When rhombohedral ZnHgS₂ (R3m) is calculated with PET-OMAD-S (machine-learned potential), the lowest ω_opt(Γ) (< 0 if imaginary) is 39.56 cm-1, the orientation-averaged linear thermal expansion coefficient α_L(300 K) is 5.298 ×10⁻⁶ K⁻¹, the mode-averaged Grüneisen parameter at T = 300 K is 0.595, the heat capacity at 300 K under constant pressure is 92.56 J/(mol K) and the S(298.15 K) is 146.16 J/(mol K). When OsO2 (P42/mnm) is calculated with PET-OMAD-S (machine-learned potential), the lowest ω_opt(Γ) (< 0 if imaginary) is 153.6 cm-1, the orientation-averaged linear thermal expansion coefficient α_L(300 K) is 2.577 ×10⁻⁶ K⁻¹, the mode-averaged Grüneisen parameter at T = 300 K is 0.765, the heat capacity at 300 K under constant pressure is 54.24 J/(mol K) and the S(298.15 K) is 52.50 J/(mol K). As measured, it has a linear thermal expansion coefficient of 0 10⁻⁶/K (rutile, along c, 298 K), a heat capacity of 57.09 J/(mol K) (tetragonal, 298 K) and a standard entropy of 49.8 J/(mol K) (298.15 K). We ran PBEsol on antifluorite Na₂O and found that its lowest ω_opt(Γ) (< 0 if imaginary) is 238.3 cm-1, its orientation-averaged linear thermal expansion coefficient α_L(300 K) is 26.95 ×10⁻⁶ K⁻¹, its mode-averaged Grüneisen parameter at T = 300 K is 1.504, its heat capacity at 300 K under constant pressure is 69.27 J/(mol K) and its S(298.15 K) is 75.27 J/(mol K). When Na2O (Fm-3m) is measured, the heat capacity is 68.2 J/(mol K) (C1 type, 298 K) and the standard entropy is 75.1 J/(mol K) (298 K). When cubic AlAgLi₂ (F-43m) is calculated with PET-OMAD-S (machine-learned potential), the lowest ω_opt(Γ) (< 0 if imaginary) is 180.1 cm-1, the orientation-averaged linear thermal expansion coefficient α_L(300 K) is 22.26 ×10⁻⁶ K⁻¹, the mode-averaged Grüneisen parameter at T = 300 K is 1.454, the heat capacity at 300 K under constant pressure is 90.44 J/(mol K) and the S(298.15 K) is 108.60 J/(mol K).